First-principles data

SrNbO3 (Pnma); phonons alone in r2SCAN, at 300 K; electron mean free path λ at 300 K (r2SCAN, with any SOC correction): 14.1 nm; phonon contribution to the electrical resistivity at 300 K: 10.99 micro-ohm cm; vs observed: SrNbO3 (Pnma): resistivity = 69 μΩ cm (film, 10 nm, 295 K, van der Pauw)
Zr₃GaO (Cmcm, No. 63); phonons alone in r2SCAN, at 300 K; electron mean free path λ at 300 K (r2SCAN, with any SOC correction): 4.6 nm; phonon-limited electrical resistivity at 300 K (r2SCAN, including any spin-orbit correction): 41.86 micro-ohm cm
ScZr₄C₄O (R3m, No. 160); phonons alone in r2SCAN, at 300 K; electron mean free path λ at 300 K (r2SCAN, with any SOC correction): 8.8 nm; phonon contribution to the electrical resistivity at 300 K: 36.00 micro-ohm cm
cubic TaC; the Boltzmann equation for a metal (on r2SCAN's electron-phonon coupling, with PBEsol's spin-orbit correction); electron mean free path λ at 300 K (r2SCAN, with any SOC correction): 3.6 nm; phonon contribution to the electrical resistivity at 300 K: 19.99 micro-ohm cm; ρ(300 K) for 8 nm × 8 nm wire (r2SCAN, SOC-corrected where applicable): 24.6 micro-ohm cm; Drude relaxation time at 300 K (r2SCAN, with any spin-orbit correction): 3.5 fs; resistivity anisotropy ρ_max/ρ_min (r2SCAN, with any spin-orbit correction): 1.00; lowest principal value of ρe-ph at 300 K from r2SCAN with any correction for spin-orbit interaction: 19.99 micro-ohm cm; vs observed: resistivity = 30 μΩ cm (fcc, 293 K)
Cr3Si-type Mo₃Al; phonons alone in r2SCAN, at 300 K; electron mean free path λ at 300 K (r2SCAN, with any SOC correction): 7.3 nm; phonon contribution to the electrical resistivity at 300 K: 21.40 micro-ohm cm; vs observed: resistivity = 45.9 μΩ cm (293 K)
Sc5Se6 (C2/m); phonons alone in r2SCAN, at 300 K; electron mean free path λ at 300 K (r2SCAN, with any SOC correction): 5.5 nm; phonon-limited electrical resistivity at 300 K (r2SCAN, including any spin-orbit correction): 37.45 micro-ohm cm
SrRh₁₂B₆ (R3̄m, No. 166); phonons alone in r2SCAN, at 300 K; electron mean free path λ at 300 K (r2SCAN, with any SOC correction): 3.1 nm; phonon-limited electrical resistivity at 300 K (r2SCAN, including any spin-orbit correction): 53.29 micro-ohm cm